Simulation summary

Formula & Symmetry & Case & Method & Remark & Volume [Å3/atom] & lab value \\
\hline
GaAgPtPd & #139 & - & rev-vdW-DF2 & - & 15.6 & - \\
C$_{16}$H$_{15}$ & #2 & pressurized to 2 GPa & HSE06+D3(BJ) & doubtful: the cell isn't fully relaxed & 7.6 & - \\
FeKHBP$_{2}$O$_{9}$ & #2 & - & r2SCAN+U & - & 11.4 & - \\
Al$_{2}$Ir$_{3}$Mn & #164 & - & MACE-MPA-0 (machine-learned potential) & - & 13.8 & - \\
Ti4VRh3 & P4/mmm & - & DFT-r2SCAN & - & 14.8 & - \\
Ga$_{3}$Mo & #221 & - & DFT-r2SCAN & - & 15.3 & - \\
Mg3Ir3Zn2B & P-62m & - & DFT-r2SCAN & - & 13.6 & - \\
FeTeCl$_{7}$ & #1 & - & r2SCAN+U+rVV10 & - & 28.2 & volume 29.35 Å³/atom (diffraction) \\